First-principles data

* Ba2SrIrO6 (Fm-3m, #225): SevenNet-l3i5 (machine-learned potential) mean atomic volume 16 Å3/atom; vs lab value: Ba2SrIrO6 (R-3m): volume = 15.63 Å³/atom (298 K, diffraction)
* Co4NiAl3 (P4mm), +1.12% shear strain between [001] and [100]: PBEsol+DMFT largest paramagnetic-state d-shell local moment at long times 1.162 μB, highest instantaneous on-site magnetic moment of the d electrons 1.712 μB, m*/m_band 2.976